Task: give the experimental result for Co5H22C12O14 (P-1, Z = 1, 293 K, diffraction).
Answer: volume of the conventional unit cell 490.7 Å³

Task: give the experimental result for K2Ni2(SO4)3 (cubic langbeinite, P213, Z = 4, single crystal, 301 K, single-crystal X-ray diffraction).
Answer: volume of the conventional unit cell 951.6 Å³

Q: What volume of the conventional unit cell has been measured for Li2Se (anti-fluorite, Fm-3m, Z = 4, 298 K)?
A: 216.2 Å³.

Q: What volume of the conventional unit cell has been measured for PF5 (hexagonal, P63/mmc, Z = 2, frozen solid)?
A: 165.5 Å³.